Computed values

Compound, Space group, Case, Functional, Remark, Result, expt.
Cs2LiNd(BO3)2, Pbcm, -, r²SCAN, 4f levels left out, E_above_hull 0.0 meV atom⁻¹; calculated density 4.77 g cm⁻³, -
Sr2Pt2Ga, C2/c, -, r²SCAN, -, "abs. cross section per particle volume (small sphere in water, 400–700 nm) 22 μm²/μm³; abs. cross section per particle volume (small sphere in water, 700–1350 nm) 4.8 μm²/μm³", -
Fe2CrCSn, P4/mmm, -, GGA-PBEsol, -, density of states N(E) averaged over approximately EF ± 0.2 eV 0.914 states/eV per atom; spin polarisation in the vicinity of the Fermi level -10.39 %; G_VRH 114.4 GPa; Hill Young's modulus EH 287.8 GPa; second-order elastic constant C11 362.8 GPa; second-order elastic constant C12 69.38 GPa, -
defect chalcopyrite zinc aluminum telluride, -, Li_Zn, HSE, -, transition level ε(0/−) measured from the VBM 0.09 eV; transition level ε(0/−) measured down from the CBM 2.35 eV, -
wolframite-type manganese tungstate, -, -, r²SCAN+U, -, pressure derivative of the highest mode frequency 2.2 cm-1/GPa; Grüneisen parameter γi of the highest-wavenumber mode 0.34; minimum mode Grüneisen parameter for frequencies at or above 50 cm-1 -0.22; K 138 GPa, "bulk modulus = 131 GPa (single crystal, high-pressure single-crystal diffraction of Macavei and Schulz)"
MgSn2O5, Cmcm, "Mg vacancy, in the growth that favours it most", r²SCAN with HSE06 band edges, -, formation energy for EF in the middle of the band gap 3.88 eV, -
calcium cyanamide, Pnma, -, r²SCAN, -, "C 2p orbital occupancy per atom 1.9; carbon 2p band centre (filled states only, valence band top at zero) -4.62 eV; N 2p orbital occupancy per atom 4.1; nitrogen 2p band centre (filled states only, valence band top at zero) -2.91 eV", -
Y2InP, R-3m, -, r²SCAN+rVV10, -, modulus of rigidity 37.8 GPa; E-modulus 95.2 GPa; Poisson's ratio 0.26; calculated density 5.17 g cm⁻³; bulk modulus (K) 66.4 GPa; Ranganathan–Ostoja-Starzewski anisotropy index 1.8, -
Y2IrGe2, P4/mbm, -, r²SCAN, -, EFG tensor eigenvalue Vzz for Y -0.91 ×10²¹ V/m²; EFG tensor eigenvalue Vzz for Ge 8.19 ×10²¹ V/m²; (Vxx − Vyy)/Vzz at the Ge site 0.98; size of the Ge NMR quadrupolar coupling CQ 38.8 MHz; highest nuclear quadrupole resonance frequency of germanium 5.94 MHz, -
NiZr2Se6, C2/m, -, r²SCAN+rVV10, -, "mean ε2 over 800–2500 nm (interband only, no Drude term) 9.3", -
Ta2Mn3Os, R-3m, -, r²SCAN, -, Ta 5d partial density of states at the Fermi level per eV per Ta atom 0.83; Mn 3d partial density of states at the Fermi level per eV per Mn atom 0.69; Os 5d partial density of states at the Fermi level per eV per Os atom 0.54, -
Ca4CoNi3Ga8, Cm, -, SG4, -, density of states N(E) averaged over approximately EF ± 0.4 eV 0.529 states/eV per atom, -
Nb2VTe2Se4, P3m1, -, r²SCAN+rVV10, -, Fermi-level density of states g(EF) in the presence of SOC 0.28 per eV per atom, -
GeTa2O6, Cc, holes, HSE06 + SOC, -, thermoelectric power at 600 K and a carrier density of 1e+18 cm⁻³ 710 μV/K; thermoelectric power at 600 K and a carrier density of 1e+19 cm⁻³ 511 μV/K; thermoelectric power at 600 K and a carrier density of 1e+20 cm⁻³ 314 μV/K; thermoelectric power at 600 K and a carrier density of 1e+21 cm⁻³ 126 μV/K, -
calcite-type iron borate, -, -, vdW-DF2, in its own antiferromagnetic order, magnetization M 0.0 μ_B/atom, -
TiSiC2, Pmc21, "(110) surface, 11.4 Å film", WC, -, conduction band minimum below the vacuum level 3.6 eV, -
Mg6VO8, Fm-3m, -, GW (G₀W₀@r²SCAN), -, calculated E_gap 2.3 eV, -
LaPd3Au2, P6/mmm, -, r²SCAN, -, elastic constant C11 194 GPa; elastic constant C12 99.9 GPa; elastic constant C13 92.1 GPa; elastic constant C33 252 GPa; elastic constant C44 43.0 GPa, -
ordered chalcopyrite zinc tin phosphide, -, "Mo_Sn, 1 in 10", r²SCAN+rVV10, -, cell spin magnetic moment 2 μ_B; largest on-site spin moment 1.247 μ_B, -
GaAl3N3P, Amm2, -, vdW-DF2, -, E_f -0.9 eV atom⁻¹, -
Pb2YSbO6, C2/c, -, r²SCAN, -, conduction-band effective mass 0.45 m₀, -
ZrTi2N3, Immm, isolated Cu solute atom, r²SCAN, -, Cu solution energy E_sol 1.23 eV; heat of solution of copper at its solubility limit 1.23 eV; volume change per Cu solute atom 1.2 Å^3; excess of the dissolution enthalpy at saturation over its element-referenced value 0.00 eV, -
Na4MgU3N8, R-3m, -, r²SCAN shifted to the HSE06 gap, -, ordinary refractive index at 589 nm 2.81; real part of the refractive index for E ∥ c at 589 nm 2.25, -
Zn4TeSe3, P-43m, -, HSE06+D3, -, cell volume per atom 23 Å³/atom, -